Calculated properties

Li₂CeP₂ (P-3m1), temperature: 600 by a constant relaxation time in r2SCAN with spin-orbit coupling -> Seebeck coefficient without doping at 600 K 790 μV/K
α-Ti, +3% biaxial strain in the (0001) plane, other dimensions held by GGA-PBEsol (remark: doubtful) -> energy relative to the unstrained cell 24.28 meV/atom
Cs₃NiH₄F (P4/mmm) by r2SCAN+rVV10 -> net moment 0.00 μB/atom
GaAl₂NSb₂ (Cm) by GGA-PBEsol -> density 5.031 g/cm³, mean distance to the nearest neighbour 2.175 Å, lattice constant a 13.13 Å, lattice constant b 3.846 Å, lattice constant c 5.477 Å, β of the conventional cell 114.6 °
NaAu(CN)₂ (R-3m) by r²SCAN -> volume 16.8 Å³/atom
In₂Si₂O₇ (C2/m) by GGA-PBEsol -> volume 12.1 Å³/atom; vs observed: volume 11.89 Å³/atom (300 K, diffraction)
NaW₂O₆ (Fm-3m) by r²SCAN -> density 7.18 g/cm³, energy above competing phases 2 meV/atom, cohesive energy 6.12 eV/atom, states at Fermi level 0.15 per eV per atom
Lu₂CdO₄ (Fd-3m) by r²SCAN -> net moment 0.00 μB/atom
HfSTe, sheet, two layers, parallel, Te over Hf by GGA-PBEsol -> density of states within about 0.2 eV of the Fermi level 0.227 states/eV per atom
Li₂Zn₅ (P6/mmm) by r2SCAN+rVV10, from the Fermi surface -> mean plasma frequency 6.66 eV
AgICl₄ (I4/mcm) by r2SCAN+D4 -> density 3.99 g/cm³, energy above competing phases 23 meV/atom
LiHg(BF4)F2 (P1) by r²SCAN -> energy above competing phases 43 meV/atom
Ir₅CuZn₂B₂ (P4/mbm) by a learned potential, quasi-harmonic to first order, on a structure that the potential relaxed and DFT didn't -> thermal expansion along c at 300 K by a learned potential 5.8 10⁻⁶/K
B1 HfN, at 10 GPa by GGA-PBEsol -> volume 11.0 Å³/atom; vs observed: HfN (Fm-3m) at ambient pressure: volume 11.53 Å³/atom (diffraction)
CsGdPt₆B₂ (P6/mmm) by r²SCAN -> volume 22.1 Å³/atom
ScPtZn (Cmcm) by r²SCAN -> phonon-limited resistivity at 300 K along the best direction 9.08 μΩ cm, ratio of the highest to the lowest resistivity by direction 2.66, phonon-limited resistivity at 77 K by Ziman's formula in r2SCAN 2.47 μΩ cm, rise of the phonon-limited resistivity with temperature at 300 K in r2SCAN 0.359 % per K, Drude lifetime of the electrons at 300 K in r2SCAN 13.6 fs, plasma energy in r2SCAN 4.96 eV